{"compound": "triclinic Co₂P₂O₇ (cobalt pyrophosphate)", "space_group": "P-1, No. 2", "method": "r2SCAN+U", "critical temperature for antiferromagnetic order [K]": 8.0, "magnetic transition temperature from mean-field theory (MFT) [K]": 11, "Weiss temperature θ_W [K]": -10, "width of the magnon spectrum [meV]": 2.0, "highest magnon speed [km s⁻¹]": 1.1, "lowest magnon velocity [km s⁻¹]": 0.45}
{"compound": "hexagonal HgSe (mercury selenide)", "space_group": "P6₃/m, No. 176", "method": "r2SCAN+rVV10", "remark": "without LO-TO splitting", "ω_max(Γ) [1/cm]": 203, "observed": "HgSe (F-43m): highest zone-centre phonon = 133 cm⁻¹ (90 K, Raman scattering)"}
{"compound": "orthorhombic TiCoRb₂S₄", "space_group": "Fddd, No. 70", "method": "r2SCAN+rVV10", "separation of the two highest valence bands in the VBM spin channel [eV]": 0.00}
{"compound": "Ni2CuIn", "space_group": "P4/mmm", "method": "DFT-LDA", "formation enthalpy [eV/atom]": -0.11}
{"compound": "tetragonal Al₂GaCo₃", "space_group": "P4/mmm, No. 123", "method": "r2SCAN meta-GGA", "Co root mean square displacement (1D RMSD) at 298 K [angstrom]": 0.060, "Ga root mean square displacement (1D RMSD) at 298 K [angstrom]": 0.061, "Al root mean square displacement (1D RMSD) at 298 K [angstrom]": 0.062}
{"compound": "orthorhombic PtRhYLa", "space_group": "Amm2, No. 38", "method": "r2SCAN meta-GGA", "worst-axis ρ_0λ [×10⁻¹⁶ Ω m²]": 23.1}
{"compound": "SrNiIn", "space_group": "C2/m", "method": "r2SCAN meta-GGA", "Ni quadrupolar coupling magnitude [MHz]": 9.80, "highest Ni NQR frequency [MHz]": 4.91, "V_zz(In) [×10²¹ V/m²]": 10.5, "(V_xx − V_yy)/V_zz at the In site": 0.06, "In quadrupolar coupling magnitude [MHz]": 196, "highest In NQR frequency [MHz]": 32.6}
{"compound": "monoclinic SnAg₂KF₈", "space_group": "P2/m, No. 10", "method": "HSE06 hybrid DFT", "largest unsigned sphere-projected magnetic moment among silver sites [μB]": 0.29, "largest unsigned sphere-projected magnetic moment among fluorine sites [μB]": 0.18}
{"compound": "orthorhombic C₆H₄B₂O₄", "space_group": "Pbca, No. 61", "method": "r2SCAN+rVV10", "O 2p electron count per atom (filled states)": 4.6, "VBM-referenced center of mass of the occupied O 2p partial DOS [eV]": -5.51}
{"compound": "cubic CaMgSi (calcium magnesium silicide)", "space_group": "F-43m, No. 216", "method": "HSE06 hybrid DFT", "calculated bandgap energy [eV]": 1.08, "observed": "CaMgSi (Pnma): band gap = 0.26 eV (photoemission)"}
{"compound": "tetragonal ZnCo₄Hf₅", "space_group": "P4/mmm, No. 123", "method": "r2SCAN meta-GGA", "remark": "metallic, and in good metals electrons carry most of the heat", "Pugh's ductility index (B/G)": 1.86, "speed of longitudinal sound waves [km s⁻¹]": 4.51, "S-wave velocity V_S [km s⁻¹]": 2.53, "average sound velocity [km s⁻¹]": 2.81, "θ_D [K]": 330, "theoretical minimum κ_L [W m-1 K-1]": 0.83}
{"compound": "tetragonal Pd₇MnSb₂Te₂", "space_group": "I4/mmm, No. 139", "method": "r2SCAN meta-GGA", "total magnetic moment per atom [μ_B/atom]": 0.36}
{"compound": "monoclinic TaInSrO₅", "space_group": "C2/c, No. 15", "method": "r2SCAN meta-GGA", "remark": "without LO-TO splitting", "ω_max(Γ) [1/cm]": 879}
{"compound": "monoclinic Ir₄Co₄W", "space_group": "Cm, No. 8", "method": "HSE06 hybrid DFT", "calculated bandgap energy [eV]": 0.00}
{"compound": "monoclinic V₂CrRbO₇", "space_group": "P2/c, No. 13", "method": "r2SCAN+U", "mean Bader effective charge Q_B of Rb [e]": 0.90, "mean Bader effective charge Q_B of Cr [e]": 1.91, "mean Bader effective charge Q_B of V [e]": 2.29, "mean Bader effective charge Q_B of O [e]": -1.06}
{"compound": "Co₂Si deposited on 4H-SiC(000-1)", "method": "r2SCAN with HSE06 band edges", "remark": "this method failed its lab check", "Φ_Bn [eV]": 1.30, "Φ_Bp [eV]": 1.84}
{"compound": "monoclinic C₇H₇NO₂S₄", "space_group": "P2₁/c, No. 14", "system": "pressurized to 2 GPa", "method": "HSE06+D3", "maximum first-shell bond length around sulfur [angstrom]": 1.744, "volume strain ε_V [%]": -10.14}
{"compound": "rhombohedral WCs₃O₃F₃", "space_group": "R3, No. 146", "method": "r2SCAN meta-GGA", "relative permittivity ε_r (electronic contribution, averaged over directions)": 2.595, "orientationally averaged refractive index in the long-wavelength limit": 1.611, "birefringence (n_e − n_o)": -0.056}
{"compound": "amorphous W78Ti22", "method": "r2SCAN meta-GGA", "remark": "a learned potential made the glass; some cells are partly ordered", "harmonic lattice specific heat C_V at 100 K [J g⁻¹ K⁻¹]": 0.109, "harmonic lattice specific heat C_V at 150 K [J g⁻¹ K⁻¹]": 0.133, "harmonic lattice specific heat C_V at 200 K [J g⁻¹ K⁻¹]": 0.144, "harmonic lattice specific heat C_V at 250 K [J g⁻¹ K⁻¹]": 0.150, "harmonic lattice specific heat C_V at 300 K [J g⁻¹ K⁻¹]": 0.154, "harmonic lattice specific heat C_V at 400 K [J g⁻¹ K⁻¹]": 0.157}
{"compound": "monoclinic MnSr₂TlCl₈", "space_group": "P2/m, No. 10", "method": "r2SCAN+U+rVV10", "calculated bandgap energy [eV]": 0.16}
{"compound": "rhombohedral ZnMgSSe", "space_group": "R3m, No. 160", "system": "(10-10)-plane biaxial strain: -2.4%", "method": "PET-OMat-S+D3(BJ) (machine-learned potential)", "energy difference ΔE with respect to the unstrained lattice [meV per atom]": 7.676, "average in-plane normal stress (+ tensile, − compressive) [GPa]": -2.280}
{"compound": "Mg2ZrPt", "space_group": "Cmcm", "method": "r2SCAN meta-GGA", "formation enthalpy [eV/atom]": -0.57}
{"compound": "monoclinic Sb₄P₆Se₁₈", "space_group": "P2₁/c, No. 14", "system": "fluorine substituting for selenium, Wyckoff 4e, fractional coordinates (0.16, 0.65, 0.11), defect formation energy minimized over allowed chemical potentials", "method": "r2SCAN+rVV10 with HSE06 band edges", "defect formation energy ΔH_D,q (q = +1, E_F = E_V) [eV]": -0.32, "defect formation energy ΔH_D,q (q = -1, E_F = E_V) [eV]": 2.13}
{"compound": "orthorhombic HgKCl₃", "space_group": "Pnma, No. 62", "method": "r2SCAN+rVV10", "volume [Å³ per atom]": 29.5}